RPA gives B2 YIr (r2SCAN-optimized structure) an E_f of -0.8 eV atom⁻¹. In experiments on it, the formation enthalpy is -132 kJ/mol (powder, direct synthesis calorimetry at 1473 K).
r²SCAN predicts that Sr2Ti2As2OF2 [I4/mmm] (remark: may be too low, without LO-TO splitting) has an upper limit of the phonon spectrum of 584 1/cm.
HSE06+BSE predicts that HfZr₂GeO₈ [Cmm2] has an Eb (lowest direct exciton) of 0.469 eV and a refractive index at 589 nm including excitonic effects of 2.131.
r²SCAN gives intermetallic La₈IrIn₂ [C2/m] an In 5s orbital occupancy per atom of 1.1, an indium 5s band centre (filled states only, Fermi level at zero) of -5.35 eV, an In 5p orbital occupancy per atom of 2.1 and an indium 5p band centre (filled states only, Fermi level at zero) of -1.35 eV.
LDA gives KH₄WNS₄ [I4̄] a frequency of the lowest Γ-point optical mode (negative values denote imaginary frequencies) of 40.42 1/cm.
GW (G0W0@HSE06) predicts that vacancy-ordered double perovskite Cs₂SnI₆ has a calculated minimum direct band gap of 1.77 eV, a QP renormalization factor Z_VBM of 0.77, a quasiparticle weight at the conduction band minimum of 0.80, a calculated Eg^SOC of 1.68 eV and a calculated direct band gap with SOC of 1.68 eV.
HSE06 gives LiMg₆CoTa₄O₁₈ [P3] a calculated band gap Eg of 4.1 eV.
r²SCAN gives intermetallic EuZn₂ [Imma] a Zn quadrupolar coupling constant CQ (absolute value) of 6.86 MHz and a highest pure quadrupole resonance frequency of zinc of 1.98 MHz.